Calculated properties

Crystal, Space group, System, experimental value, Theory, Result
B6NP5, Pmm2, "biaxial ε_∥ = -1.5%, (001) plane", -, HSE06 hybrid DFT, lattice constant a 3.057 Å; lattice constant b 9.181 Å; lattice constant c 4.397 Å; density 3.145 g/cm³; mean distance to the nearest neighbour 1.814 Å; shortest distance from B to its first shell of neighbours 1.593 Å
strontium stannate (SrSnO3), Imma, "biaxial ε_∥ = -2%, (100) plane", "unstrained SrSnO3 (orthorhombic, Pnma): density 6.56 g/cm³ (powder, X-ray density)", HSE06 hybrid DFT, lattice constant a 5.798 Å; lattice constant b 7.890 Å; lattice constant c 5.641 Å; density 6.546 g/cm³; mean distance to the nearest neighbour 2.116 Å; shortest distance from O to its first shell of neighbours 2.017 Å
GeSiC, P3m1, -3% uniaxial strain along [0001], -, r2SCAN meta-GGA, lattice constant a 3.384 Å; lattice constant c 8.413 Å; density 4.487 g/cm³; mean distance to the nearest neighbour 1.956 Å; shortest distance from Ge to its first shell of neighbours 1.955 Å; longest distance from Ge to its first shell of neighbours 2.049 Å
NbO-type tungsten mononitride, -, -, "WN (hexagonal, P-6m2): density 15940 kg/m³", r2SCAN meta-GGA, lattice constant a 4.101 Å; density 14.29 g/cm³; mean distance to the nearest neighbour 2.050 Å; shortest distance from W to its first shell of neighbours 2.050 Å; longest distance from W to its first shell of neighbours 2.050 Å
Ca6Eu, R-3, "biaxial ε_∥ = +2.4%, (0001) plane", -, DFT (PBEsol), lattice constant a 16.52 Å; lattice constant c 3.699 Å; density 2.237 g/cm³; mean distance to the nearest neighbour 3.699 Å; shortest distance from Eu to its first shell of neighbours 3.699 Å; longest distance from Eu to its first shell of neighbours 3.808 Å
phosphoric acid (H3PO4), P2_1/c, -, -, DFT-LDA, lattice constant a 5.754 Å; lattice constant b 4.612 Å; lattice constant c 11.063 Å; cell angle β 96.14 degrees
AgNbO3, Pbcm, -, "a = 5.547, b = 5.604, c = 15.642 Å (polycrystal, 295 K, on the paper's own axes)", SCAN, lattice constant a 5.564 Å; lattice constant b 5.635 Å; lattice constant c 15.534 Å
WV4, R-3m, at 4.5 GPa, -, r2SCAN meta-GGA, lattice constant a 4.250 Å; lattice constant c 13.00 Å; density 9.498 g/cm³; mean distance to the nearest neighbour 2.573 Å; shortest distance from V to its first shell of neighbours 2.567 Å; longest distance from V to its first shell of neighbours 3.023 Å